First-principles data

DFT-LDA gives LaSF [P4/nmm] (-1.5% biaxial strain in the (001) plane) a calculated band gap of 1.17 eV. In the lab, unstrained LaSF (tetragonal, PbFCl type, P4/nmm) shows an optical gap of 3.0 eV (diffuse reflectance).
r2SCAN meta-GGA gives Rb4Sn9 [I4mm] a calculated least direct gap of 1.69 eV.
GGA-PBEsol gives HfSi$_{3}$O$_{8}$ [Immm] a hole mass (harmonic mean over directions) of 1.556 m_e.
r²SCAN+U gives MgMnAl$_{2}$O$_{6}$ [R3] a bulk modulus of 225 GPa.
r2SCAN meta-GGA predicts that Na3Cd2OsO6 [C2/m] has a volume of 12.4 Å³/atom.
PBEsol+DMFT at 600 K predicts that K$_{3}$Ru$_{2}$O$_{8}$ [R$\bar{3}$m] (double counting: following, kelvin: 600) has a magnetic ions' share of the states at the poorer edge of the gap by DMFT, taken as 0 if there is no gap or a wide band sets it of 0.0 %.
HSE06 hybrid DFT predicts that Li$_{3}$SrTaO$_{5}$ [P$\bar{1}$] has a calculated band gap of 6.03 eV.
AM05 predicts that Zr$_{2}$RuSi [P6$_{3}$/mmc] has a formation energy of -0.26 eV/atom.
HSE06 hybrid DFT gives KI$_{3}$Cl$_{2}$ [C2] a calculated least direct gap of 2.86 eV.
r2SCAN meta-GGA predicts that ReAl [Pm-3m] has a volume of 14.1 Å³/atom.
r²SCAN+rVV10 predicts that Ge2S3 [Cc] has a formation energy of -0.31 eV/atom.
GGA-PBE predicts that antifluorite K$_{2}$Te (+2% uniaxial strain along [001]) has an electron effective mass of 0.30 m_e.
GGA-PBEsol gives ordered Cd$_{0.5}$Zn$_{0.5}$S [P$\bar{4}$m2] (at 0.5 GPa) a volume of 21.7 Å³/atom.
revPBE+D3(BJ) predicts that B1 CaS has a calculated band gap of 2.35 eV. In experiments on it, the band gap is 4.43 eV.
r2SCAN meta-GGA gives MgPtSi [Pnma] a width of the hyperbolic range of photon energy of 0.00 eV, a chroma C* of 11, a lightness L* of 81, a redness a* of 4, a yellowness b* of 11 and a least plasma energy over polarisations of 4.52 eV.
GGA-PBEsol gives B2 RuAl [Pm$\bar{3}$m] (+2.4% biaxial strain in the (001) plane) a lowest optical phonon at the zone centre (negative if imaginary) of 298.9 cm⁻¹, a resistivity from phonons at 300 K (in the basal plane) of 7.549 μΩ cm, a resistivity from phonons at 300 K (along c) of 7.086 μΩ cm, an electron-phonon coupling constant λ of 0.385 and an electrons' mean free path at 300 K of 8.200 nm. Experimentally, unstrained RuAl (Pm-3m) has a resistivity of 14.3 μΩ cm (polycrystal, 300 K, van der Pauw).